SCAN0 predicts that wurtzite InAs (ε_[0001] = +1.6%, uniaxial) has a calculated min. direct gap of 1.193 eV. In experiments on InAs (wurtzite, P63mc), the band gap is 0.44 eV (nanostructure, 300 K, polarized photocurrent spectroscopy). HSE06 hybrid DFT predicts that monoclinic KLiCN2 (P2/c, monoclinic) has a calculated lowest direct bandgap of 5.55 eV and a calculated band gap with SOC of 4.91 eV. r2SCAN+rVV10 gives the (010) surface of C6H8Cl2O4Pb2 (P21/c) (ending in Cl over Pb, from the bulk band edges) a surface IP of 7.45 eV. r2SCAN+rVV10 predicts that orthorhombic RbLiNpSe3 (Cmcm, orthorhombic) has a largest sphere-integrated spin magnetisation of 3.05 μB. r2SCAN+U predicts that trigonal NiSbAsO6 (P-31c, trigonal) has a calculated energy band gap of 2.83 eV. r2SCAN+rVV10 with HSE06 band edges predicts that In(101) (I4/mmm) deposited on Te(10-10) (P3121) (remark: this method failed a lab check: a barrier's change between two metals on one substrate) has a Schottky barrier height for electrons of 0.49 eV and a Schottky barrier height for holes of -0.08 eV. r2SCAN+U gives monoclinic Ag2Mn3O8 (C2/m, monoclinic) a volume magnetization μ0M of 0.56 T and a Fermi-level spin polarization of 100 %. r2SCAN meta-GGA gives ramsdellite TiO2 (Pnma, orthorhombic) (ε_[001] = +1.2%, uniaxial) an E_strain of 0.392 meV per atom and a uniaxial normal stress (compression negative) of 0.946 GPa. HSEsol+SOC predicts that triclinic CsTiSeS2 (P-1, triclinic) has a calculated energy band gap of 1.65 eV. r2SCAN meta-GGA predicts that monoclinic K4SiO4 (P21/c, monoclinic) has a bulk-to-shear modulus ratio of 3.06, a longitudinal wave speed cL of 4.62 km/s, a S-wave velocity VS of 2.20 km/s, an average elastic wave velocity vm of 2.48 km/s, a characteristic Debye temperature Θ of 284 K and a κph,min of 0.75 W/mK. r2SCAN+SOC predicts that orthorhombic Sr5CaZn6 (Cmmm, orthorhombic) has a cell volume per atom of 28.5 A^3/atom. LAK predicts that tetragonal Ba2Y2LiAg3 (I4mm, tetragonal) has a DOS within ~0.2 eV of EF of 0.877 states/eV per atom. r2SCAN meta-GGA predicts that the Mössbauer signal from 193Ir nuclei in tetragonal ScTiIrGa (P4mm, tetragonal) has an Ir IS vs. Ir metal of 1.27 mm/s. r2SCAN meta-GGA gives tetragonal CaHg4F10 (I4/m, tetragonal) an average Bader volume of Ca of 11.4 Å³, an average Bader volume of Hg of 17.2 Å³ and an average Bader volume of F of 13.1 Å³. r2SCAN meta-GGA gives tetragonal Y3InO (I4/mmm, tetragonal) a density of states at the Fermi level of 0.55 per eV per atom. r2SCAN meta-GGA gives rhombohedral Fe3C (R-3c, rhombohedral) a cell volume per atom of 10.2 A^3/atom. Experiment gives Fe3C (Pnma) a volume of 9.67 Å³/atom (140 K, diffraction). r2SCAN meta-GGA predicts that Hf3Zr4P8 (C2/m) has a dNN(Hf–P) of 2.60 Å and a dNN(Zr–P) of 2.62 Å. HSE06 hybrid DFT predicts that monoclinic C2H6O2Se (C2/c, monoclinic) has a calculated lowest direct bandgap of 6.17 eV and a calculated band gap with SOC of 6.17 eV. r2SCAN meta-GGA gives tetragonal BaPdAlSi2 (I-4m2, tetragonal) a real part of the relative permittivity at 633 nm of 6.5 and an imaginary part of the dielectric constant at a wavelength of 633 nm of 18. r2SCAN meta-GGA predicts that monoclinic Ca2Ag2In (C2/c, monoclinic) has a 44 component of the elastic stiffness tensor in Voigt notation of 19.9 GPa, a 55 component of the elastic stiffness tensor in Voigt notation of 26.6 GPa, a 66 component of the elastic stiffness tensor in Voigt notation of 16.8 GPa, a 15 component of the elastic stiffness tensor in Voigt notation of -6.6 GPa, a 25 component of the elastic stiffness tensor in Voigt notation of 0.4 GPa and a 35 component of the elastic stiffness tensor in Voigt notation of -4.9 GPa. r2SCAN+U+rVV10 shifted to the HSE06 gap gives WP5O15 (P21/m) a calculated absorption edge offset above Eg of 0.67 eV, a direct absorption onset at α = 10 μm⁻¹ of 3.81 eV, a direct absorption coefficient at 589 nm of 0.00 per μm and an ideal PCE at 0.5 μm absorber thickness (direct transitions only) of 3.4 %. r2SCAN with HSE06 band edges predicts that the interface between Ru and Si(110) (remark: this method failed a lab check: a barrier's change between two contacts on one III–V crystal; this method failed a lab check: a barrier's change between two nitrides or other such compounds on Si or Ge) has a Schottky barrier height for electrons of 0.571 eV and a Schottky barrier height for holes of 0.548 eV. When Ru on Si is measured, the Schottky barrier for electrons is 0.76 eV (300 K, n-type; average where reported values spread). r2SCAN+rVV10 predicts that As15Ge25Te60 glass (remark: a learned potential made the glass) has a density ρ of 5.33 g cm⁻³. r2SCAN meta-GGA gives orthorhombic SrAu2(SO4)4 (Fddd, orthorhombic) a cell volume per atom of 16.2 A^3/atom.